Simulation summary

Experimentally, TiO2 (anatase, I41/amd) has a refractive index of 2.554 (at 589 nm). Experimentally, TiO2 (rutile, P42/mnm) has an electronic permittivity of 7.37 (weighted mean over directions) and a size of the birefringence of 0.279 (single crystal, at 650 nm). PBEsol gives fluorite titania (space group Fm-3m) a mean electronic relative permittivity of 10.03, a long-wavelength refractive index (mean over directions) of 3.166 and a birefringence (extraordinary less ordinary index) of 0.000.
Experimentally, SrTiO3 (Pm-3m) has an electronic permittivity of 5.1 (cubic perovskite, single crystal, ellipsometry). PBEsol predicts that cubic SrTiO3 (space group Pm-3m) has a mean electronic relative permittivity of 6.357.